Simulation summary

PbSb2O6-type calcium metaantimonate (P-31m), 300 K
functional: r²SCAN
median free path (heat carriers): 45 nm
median speed (heat carriers): 3.0 km/s
median lifetime (heat carriers): 14 ps

iron(II) thiocyanate (Fe(SCN)2) (C2/m)
functional: r²SCAN+rVV10 shifted to the HSE06 gap
refractive index at 589 nm (nearly perpendicular to the ab plane): 1.84
refractive index at 589 nm (along b): 1.93
refractive index at 589 nm (at 7° from a): 2.70

ordered MgS0.5Se0.5 (R-3m), (0001)-plane biaxial strain: +1%, cell clamped out of plane
functional: evGW0@r²SCAN
calculated smallest direct gap: 4.406 eV

Pd2Zn7Zr3 (C2/m)
functional: r²SCAN
density of states within about 0.4 eV of the Fermi level: 0.794 states/eV per atom

gamma-titanium aluminide
functional: PBE+D3
elastic constant C33: 181 GPa
elastic constant C44: 127 GPa
elastic constant C66: 43.0 GPa

Ge3La4Rh4 (C2/c)
functional: r²SCAN
states at the Fermi level per eV per atom of its element (La 5d): 0.40
states at the Fermi level per eV per atom of its element (La 4f): 0.062
states at the Fermi level per eV per atom of its element (Rh 4d): 0.33
states at the Fermi level per eV per atom of its element (Ge 4s): 0.020
states at the Fermi level per eV per atom of its element (Ge 4p): 0.33

Ti4Ta5O (Immm), (103) surface
functional: r²SCAN
surface energy: 2.29 J/m2

H4Rb6S (Cmcm)
functional: r²SCAN+rVV10 shifted to the HSE06 gap
onset of direct absorption at 1 per μm: 3.47 eV
calculated onset above band gap: 0.06 eV
onset of direct absorption at 10 per μm: 3.98 eV
direct absorption at 589 nm: 0.00 per μm
efficiency of an ideal solar cell 0.5 μm thick by direct absorption: 1.1 %

CdMgSe2 (P-4m2)
functional: HSE06
electronic permittivity: 5.04
refractive index: 2.25
birefringence: 0.009
reflectance below the gap: 0.147
electronic polarisability: 14.9 Å³ per formula unit

amorphous Zr63Ti27Al10
functional: r²SCAN
remark: a learned potential made the glass; this method failed its lab check
total thermal conductivity (600 K): 9.79 W/(m K)

S3TaTeW, two-dimensional (2D) nanosheet
functional: mBEEF
remark: doubtful
work function: 5.94 eV

GeSiSe3 (C2/m), Al on Si's site, in the growth that favours it most
functional: r²SCAN+rVV10 with HSE06 band edges
remark: further charges may be stable
formation energy with Fermi level at valence band top (charge 0): 0.44 eV
formation energy with Fermi level at valence band top (charge -1): 0.58 eV

strontium carbonate (SrCO3) (C2/c)
functional: r²SCAN
volume: 12.8 Å³/atom
experiment: SrCO3 (Pnma): volume 12.76 Å³/atom (diffraction)

CePt2Y (Amm2)
functional: r²SCAN
electrons per atom (filled shells, Ce 5d): 2.3
band centre from the Fermi level (filled shells, Ce 5d): -2.85 eV
electrons per atom (filled shells, Ce 4f): 1.1
band centre from the Fermi level (filled shells, Ce 4f): -0.59 eV
electrons per atom (filled shells, Y 4d): 1.9
band centre from the Fermi level (filled shells, Y 4d): -2.57 eV

CaMgS2 (R-3m)
functional: r²SCAN+rVV10
shear modulus: 47 GPa
Young's modulus: 115 GPa

AlIr2Zr2 (Immm)
functional: r²SCAN
unscreened plasma energy of free electrons: 4.41 eV
least unscreened plasma energy over polarisations: 3.30 eV
lowest plasmon: 14.28 eV
sunlight absorbed by an opaque piece: 45 %
daylight through a 10 nm film: 36 %
width of hyperbolic range: 0.00 eV

Ba4SeS3 (Cmmm), Cl on S's site, site 4e at 0.25 0.25 0
functional: r²SCAN+rVV10 with HSE06 band edges
remark: further charges may be stable
transition level above valence band (+1/0): 2.96 eV
transition level below conduction band (+1/0): 0.04 eV

CdTe7Zn6 (R3m)
functional: Stillinger-Weber (force field)
lowest optical phonon at the zone centre (negative if imaginary): 22.71 cm⁻¹

Ta2Mn3Co (R-3m)
functional: r²SCAN
sizes of spin moments (with spin-orbit coupling, Ta): 0.48 μB
sizes of spin moments (with spin-orbit coupling, Mn): 2.50 μB
sizes of spin moments (with spin-orbit coupling, Co): 1.42 μB
net spin moment (with spin-orbit coupling): 7.55 μB per formula unit

Al5La3Ni (P-62m)
functional: r²SCAN
formation energy: -0.46 eV/atom

C10H16O5 (P1)
functional: HSE06
calculated least direct gap: 7.22 eV
calculated band gap with spin-orbit coupling: 7.07 eV

BaO6SrTeZn (F-43m)
functional: HSE06
calculated least direct gap: 2.94 eV

TiN(001) on NiSi2(110) (fluorite structure)
functional: r²SCAN+rVV10
work of separation: 1.66 J/m²
work of adhesion (at most twice the metal's surface energy): 1.66 J/m²
contact angle: 94 degrees
spacing: 2.53 Å

BiMgN4SbZn (Pc), (001) in-plane biaxial strain of +1%
functional: r²SCAN
calculated smallest direct gap: 1.796 eV

gamma-BiB3O6 (P21/c), Cl on O's site, site 4e at 0.23 0.58 0.94
functional: DD-RSH-CAM
remark: further charges may be stable
transition level above valence band (+1/0): 5.01 eV
transition level below conduction band (+1/0): 1.04 eV
transition level above valence band (0/-1): 6.02 eV
transition level below conduction band (0/-1): 0.04 eV

AgIn2SbTe2 (Cmc2_1)
functional: r²SCAN+rVV10
non-polar reference's energy above the crystal: 116 meV/atom

Sc2Cu2Zn (Immm)
functional: r²SCAN
calculated band gap: 0.00 eV

BaNiSn2 (R-3m)
functional: r²SCAN
absorption of a small sphere in water (400 to 700 nm): 15 μm²/μm³
absorption of a small sphere in water (700 to 1350 nm): 9.3 μm²/μm³

Au6MgZr (C2/m)
functional: r²SCAN
states at Fermi level with spin-orbit coupling: 0.33 per eV per atom

gamma1-Al8Cr5 (I-43m)
functional: r²SCAN
electrons per atom (filled shells, Cr 3d): 5.2
band centre from the Fermi level (filled shells, Cr 3d): -2.31 eV
electrons per atom (filled shells, Al 3p): 2.3
band centre from the Fermi level (filled shells, Al 3p): -3.97 eV

FeCoB2 (Pmc21)
functional: r²SCAN+DMFT at 600 K with a fixed double counting
resistivity's change with a tenth of the assumed scattering rate: 38 %
paramagnet's electronic thermal conductivity at 600 K by DMFT: 8.2 W/(m K)

AgSbSe3Sn (P2_1/m)
functional: r²SCAN+rVV10
electron density of states mass: 0.86 m_e
effective density of conduction states at 300 K: 2e+19 per cm³
distance to the next conduction band: 0.26 eV
hole mass: 0.46 m_e
hole density of states mass: 1.2 m_e
effective density of valence states at 300 K: 3.1e+19 per cm³